DFT results

crystal & symmetry & measured & functional & result \\
\hline
BaMg4Ga2Si & P4/mmm, no. 123 & - & GGA-PBEsol & C33 88.35 GPa; C44 38.07 GPa; VRH Poisson's ratio 0.206; polycrystalline longitudinal elastic wave velocity vl 5.064 km s⁻¹; polycrystalline transverse sound velocity 3.080 km s⁻¹; Debye temperature from elastic wave velocities 354.1 K \\
CsNa2RhCl6 & R-3 & - & GGA-PBEsol & C33 20.53 GPa; C44 4.62 GPa; VRH Poisson's ratio 0.296; polycrystalline longitudinal elastic wave velocity vl 2.925 km s⁻¹; polycrystalline transverse sound velocity 1.575 km s⁻¹; Debye temperature from elastic wave velocities 168.1 K \\
Ba4N2FBr & R-3m, no. 166 & - & PBEsol0 & C33 79.91 GPa; C44 23.60 GPa; VRH Poisson's ratio 0.300; polycrystalline longitudinal elastic wave velocity vl 3.791 km s⁻¹; polycrystalline transverse sound velocity 2.027 km s⁻¹; Debye temperature from elastic wave velocities 230.4 K \\
3R-silver gallium oxide & - & - & MS2 & C33 434 GPa; C44 15.6 GPa; C66 80.4 GPa \\
rhombohedral bismuth ferrite & - & C44 40 GPa (by acoustic pump-probe spectroscopy, on a single crystal) & vdW-DF-cx & C33 147 GPa; C44 38.8 GPa; C66 44.8 GPa \\
alpha-cesium chloride & - & C44 8 GPa (single crystal, 293 K, ultrasonic) & LAK & C33 41.8 GPa; C44 10.7 GPa; C66 10.7 GPa \\
pyrochlore ytterbium titanate & - & - & PBE+D3 & C33 323 GPa; C44 91.8 GPa; C66 91.8 GPa \\
SrMgAg5 & I-4m2, no. 119 & - & HSE & C33 103.6 GPa; C44 17.79 GPa; VRH Poisson's ratio 0.347; polycrystalline longitudinal elastic wave velocity vl 3.368 km s⁻¹; polycrystalline transverse sound velocity 1.632 km s⁻¹; Debye temperature from elastic wave velocities 196.9 K \\
SrTiPt2Al & I-4m2, no. 119 & - & GGA-PBEsol & C33 165.5 GPa; C44 36.07 GPa; orientationally averaged unscreened plasma frequency 2.926 eV; in-plane Drude plasma frequency 3.233 eV; Drude plasma frequency for light polarized along c 2.186 eV; ρ × λ (directional average) 15.04 10⁻¹⁶ Ω m² \\
Ru4PtAl5 & P4/mmm, no. 123 & - & GGA-PBEsol & C33 347.0 GPa; C44 120.2 GPa; VRH Poisson's ratio 0.295; polycrystalline longitudinal elastic wave velocity vl 6.230 km s⁻¹; polycrystalline transverse sound velocity 3.359 km s⁻¹; Debye temperature from elastic wave velocities 470.6 K \\
CaLaRu2Sn2 & P4mm, no. 99 & - & GGA-PBEsol & C33 104.9 GPa; C44 16.79 GPa; VRH Poisson's ratio 0.300; polycrystalline longitudinal elastic wave velocity vl 3.987 km s⁻¹; polycrystalline transverse sound velocity 2.132 km s⁻¹; Debye temperature from elastic wave velocities 246.6 K \\
Hf4SiC2S & P-6m2, no. 187 & - & GGA-PBEsol & C33 333.0 GPa; C44 153.1 GPa; VRH Poisson's ratio 0.219; polycrystalline longitudinal elastic wave velocity vl 5.554 km s⁻¹; polycrystalline transverse sound velocity 3.330 km s⁻¹; Debye temperature from elastic wave velocities 446.5 K \\